Simulation summary

Task: estimate the DFT-r2SCAN result for La5InSn2 [I4/mcm, #140].
Answer: plasma energy ħω_p 1.79 eV, rms band velocity at the Fermi level 2.62 ×10⁵ m/s, ρλ 45.8 ×10⁻¹⁶ Ω m², plasma frequency along the direction where it is lowest 1.43 eV, plasma frequency along the direction where it is highest 2.35 eV and ρλ product along the best axis 29.5 ×10⁻¹⁶ Ω m²

Task: estimate the DFT (LDA) result for AlB2-type zirconium diboride.
Answer: volume per atom 9.9 A^3/atom
Measurements on it find a volume of 10.18 Å³/atom (diffraction).

Q: What does r2SCAN+rVV10 shifted to the HSE06 gap give for Cs4Sm3TmSe8 [R-3m] (remark: 4f levels left out)?
A: The calculated absorption onset relative to the band gap is 0.59 eV, the direct absorption edge (α = 10 μm⁻¹) is 3.28 eV, the direct contribution to the absorption coefficient at 589 nm is 0.00 per μm and the limiting efficiency of a 0.5-micrometre-thick solar cell based on the direct absorption spectrum is 3.0 %.

Q: What does mTASK give for YAuTe2 [R-3m, #166]?
A: The directionally averaged hole effective mass (harmonic mean) is 0.362 m_e.

Q: What does DFT-r2SCAN give for Ni3Cu [Pm-3m, #221]?
A: The volume per atom is 10.7 A^3/atom.

Task: estimate the r2SCAN+rVV10 result for C6H12Cl4N2O2Sn [P-1, #2].
Answer: elastic constant C44 5.4 GPa, elastic constant C55 6.8 GPa, elastic constant C66 4.0 GPa, elastic constant C14 1.2 GPa, elastic constant C15 -2.8 GPa and elastic constant C16 -2.0 GPa

Q: What does DFT-r2SCAN give for CsAmW2O8 [C2/c]?
A: The convex hull distance ΔE_hull is 0.0 meV atom⁻¹, the cohesive energy is 6.09 eV atom⁻¹, the ρ_calc is 8.43 g/cm3 and the ΔHf (incl. SOC) is -2.622 eV atom⁻¹.

Task: estimate the HISS result for MnGa2 [P6/mmm, #191].
Answer: calculated band gap Eg 0.00 eV

Task: estimate the DFT-r2SCAN result for ZrMnNi6 [P4/mmm].
Answer: calculated band gap Eg 0.00 eV

Task: estimate the DFT-HSE06 result for LiBaP [P6_3/mmc, #194].
Answer: calculated minimum direct band gap 1.68 eV, calculated Eg (with SOC) 1.64 eV, ρ_calc 3.82 g/cm3 and E_compound − E_competing phases -41 meV atom⁻¹

Q: What does HSE06+SOC give for electrons as charge carriers in NaLiS [P4/nmm, #129]?
A: The largest ratio of power factor to scattering time at 900 K with a thermopower of at least 100 μV/K in magnitude is 12 ×10¹⁰ W/(m K² s).

Task: estimate the r2SCAN+U result for the (100) surface of Sr2Ni(PO4)2 [P21/c] (ending in half a plane of Sr2O2 over PO).
Answer: γ_surf 0.85 J/m2

Task: estimate the r2SCAN+rVV10 result for Ag2TaNbTe5 [P-1, #2].
Answer: formation energy -0.31 eV atom⁻¹

Q: What does PET-OMat-S (machine-learned potential) give for Al4PAs2Sb [I-42m, #121] (+3% strain along the [100] axis, no transverse cell relaxation)?
A: The lowest optical-branch frequency at the BZ center (negative for an imaginary mode) is 90.51 1/cm.

Task: estimate the r2SCAN+rVV10 with HSE06 band edges result for antisite germanium on the indium sublattice in In2GeSe [I-42d, #122].
Answer: donor level (0/+1) above Ev 0.48 eV and donor level (0/+1) below Ec 0.00 eV

Task: estimate the r2SCAN+rVV10 result for C11H15N3OS [P-1].
Answer: m*_DOS (electrons) 3.5 m_e, effective conduction band density of states (300 K) 1.6e+20 cm⁻³, ΔE to next CB 0.13 eV, effective mass (holes) 5.8 m_e, valence band DOS mass 4.6 m_e and VB effective density of states at room temperature 2.5e+20 cm⁻³

Task: estimate the r2SCAN+rVV10 with HSE06 band edges result for a bilayer with PtSSe on top of Mo0.75W0.25Se2.
Answer: conduction band offset (PtSSe relative to Mo0.75W0.25Se2) -0.117 eV

Task: estimate the DFT-r2SCAN result for Ba3Mo2O9 [R-3c, #167].
Answer: convex hull distance ΔE_hull 8 meV atom⁻¹, cohesive energy 5.86 eV atom⁻¹ and ρ_calc 6.02 g/cm3

Q: What does DFT-r2SCAN give for Na3PdSc3O8 [R-3m, #166]?
A: The mn* parallel to the (001) plane is 0.88 m_e and the effective mass of electrons along the crystallographic c axis is 1.9 m_e.

Q: What does DFT-r2SCAN give for Ca5Sn3F [I4/mcm]?
A: The electronic density of states N(EF) with SO coupling is 0.59 per eV per atom.

Task: estimate the DFT-r2SCAN result for hole self-trapping in Bi3TaO7 [P-1, #2].
Answer: energy gain upon self-trapping 0.36 eV, trap level above the valence band edge 1.12 eV, energy cost of the lattice distortion 0.76 eV and barrier height for site-to-site hopping 0.12 eV

Q: What does DFT-r2SCAN give for K2TeCl4I2 [I4/mmm, #139]?
A: The directionally averaged hole effective mass (harmonic mean) is 0.940 m_e.

Q: What does DFT-HSE06 give for a neutral Pd-on-Se antisite in K2Pd3Se4 [Fddd] (36-atom cell, from the pure elements) (remark: doubtful: it includes the strain energy of another functional's geometry)?
A: The ΔEf is 2.07 eV.

Task: estimate the DFT-r2SCAN result for ScHfAl2 [Cmmm].
Answer: TN 149 K, mean-field estimate of the ordering temperature 210 K, paramagnetic Curie–Weiss temperature 113 K and magnon energy bandwidth 345 meV